First-principles data

Q: What does hybrid DFT (HSE06) give for Cs₂CuBr₃ (C2/c)?
A: The calculated band gap is 4.00 eV.

Task: estimate the hybrid DFT (HSE06) result for Zn₃N₂ (P6₃/mmc).
Answer: calculated band gap 0.51 eV
Experimentally, Zn3N2 (Ia-3) has an optical gap of 1.28 eV (film, optical transmission).

Q: What does hybrid DFT (HSE06) give for Ag₂PbZnS₄ (I4̄)?
A: The calculated band gap is 0.65 eV.

Q: What does hybrid DFT (HSE06) give for CrF₅ (C2/c)?
A: The calculated band gap is 2.34 eV.

Task: estimate the hybrid DFT (HSE06) result for K₂HgCdBr₆ (R3).
Answer: calculated band gap 1.77 eV

Q: What does DFT (r2SCAN) give for FeCoPt₅ (R3m)?
A: The calculated band gap is 0.00 eV.

Q: What does r²SCAN+rVV10 give for Tb4CoFeAlCrO12 (P-1) (remark: 4f levels left out)?
A: The calculated band gap is 1.12 eV.

Q: What does r²SCAN+rVV10 give for C4H2O4N2 (P21/c)?
A: The calculated band gap is 2.49 eV.